Simulation summary

- Sc3MgC2 (space group P63/mmc), dilute O solute: DFT (r2SCAN) heat of solution of oxygen on the carbon sublattice -7.06 eV, C-site substitutional solution enthalpy of O at solute saturation -0.28 eV, volume change per O atom substituting for C -7.2 Å³
- orthorhombic magnesium aluminate (MgAl2O4) (space group Cmcm, No. 63), aluminum-on-magnesium antisite (Al_Mg): hybrid DFT (HSE06) (+/−) CTL above the VBM 6.12 eV, (+/−) CTL below the CBM 1.00 eV
- SrCaN (space group C2/m): r2SCAN+rVV10 exfoliation energy (E_exf) 67.2 meV Å⁻², layer exfoliation energy (ΔE_exf) 266 meV per atom, monolayer DOS at EF 0.42 per eV per atom, monolayer work function 3.60 eV, vertical distance between the top and bottom atoms of a layer 2.87 Å
- monoclinic Ba2CaGa2As4 (space group C2/m, No. 12): r2SCAN+rVV10 ⟨q_Bader⟩(Ba) 1.33 e, ⟨q_Bader⟩(Ca) 1.42 e, ⟨q_Bader⟩(Ga) 0.61 e, ⟨q_Bader⟩(As) -1.33 e
- rhombohedral Y2Sc3Se5 (space group R-3m, No. 166): DFT (r2SCAN) enthalpy of formation -1.9 eV atom⁻¹
- orthorhombic scandium aluminate (ScAlO3) (space group Pna21, No. 33): DFT (r2SCAN) ρ 3.72 g/cm³, E_compound − E_competing phases 45 meV per atom, cohesive energy 6.77 eV atom⁻¹ [experimental value: ScAlO3 (perovskite, Pnma): density = 4.28 g/cm³]
- monoclinic C19H18O (space group Cc, No. 9): r2SCAN+rVV10 first-neighbor distance r(C–H) 1.08 Å, first-neighbor distance r(C–O) 1.21 Å, shortest C–C distance 1.33 Å
- CrB-type YGe (space group Cmcm), (110) surface, 11.8 Å film: optB88-vdW (remark: doubtful: it includes the strain energy of another functional's geometry) surface formation energy 1.6 J m⁻²
- rhombohedral Ti2V4CoGa3 (space group R-3m, No. 166), double counting: fixed, bands: pbesol, kelvin: 600: PBEsol+DMFT at 600 K with a fixed double counting, paramagnetic energy gap from paramagnetic DMFT 0.0 eV, DMFT mass enhancement 1.57, Sommerfeld parameter γ per f.u. in dynamical mean-field theory (DMFT) 44.2 mJ/(mol K²), largest long-lived local moment of the paramagnet along a single axis from dynamical mean-field theory 0.65 Bohr magnetons, largest single-axis instantaneous local moment from dynamical mean-field theory 1.96 Bohr magnetons
- orthorhombic C6H5I2N (space group P212121, No. 19), +2% biaxial strain in the (010) plane: r2SCAN+D3(BJ)-ATM mean atomic volume 15 Å³/atom [experimental value: unstrained C6H5I2N (P212121): volume = 14.58 Å³/atom (200 K, diffraction)]
- Cs3KAu2AsP (space group Pm): DFT-PBEsol orientationally averaged effective hole mass (harmonic average) 1.390 m_0, modulus of rigidity (Hill average) 6.97 GPa, Hill Young's modulus EH 18.64 GPa, max. Γ phonon freq. (computed cell) 295.7 cm-1, enthalpy of mixing ΔH_mix from the Pm end members Cs3KAu2P2 and Cs3KAu2As2 2.202 meV per atom, Poisson's ratio (Voigt–Reuss–Hill average) 0.338
- tetragonal YCoNiB2 (space group I-4m2, No. 119): DFT (r2SCAN) unscreened intraband plasma energy 4.50 eV, minimum unscreened ħω_p over polarizations 4.17 eV, lowest plasmon excitation energy 14.21 eV, solar absorptivity of the opaque material 46 %, light transmittance τv of a 10 nm layer 32 %, energy width ΔE of the hyperbolic window 0.00 eV
- CsTlAgBr6 (space group C2): r2SCAN+rVV10 first-neighbor distance r(Ag–Br) 2.59 Å, first-neighbor distance r(Tl–Br) 2.66 Å, first-neighbor distance r(Cs–Br) 3.52 Å
- monoclinic NbSn2S6 (space group C2/m, No. 12), +3% uniaxial strain along [001], other dimensions held: rev-vdW-DF2 average DOS within approximately ±0.2 eV of the Fermi level 0.226 states/eV per atom, energy difference ΔE with respect to the unstrained lattice 3.386 meV per atom, σ (uniaxial, tension positive) 1.770 GPa
- orthorhombic Mn5Rh6Sn (space group Immm, No. 71): DFT (r2SCAN) resistivity–mean free path product along the worst axis 47.0 ×10⁻¹⁶ Ω m²
- monoclinic nickel tungstate (NiWO4) (space group P2/c, No. 13): r2SCAN+DMFT at 600 K proportion of the DMFT states at the poorer bandgap edge belonging to one kind of magnetic ion 7 %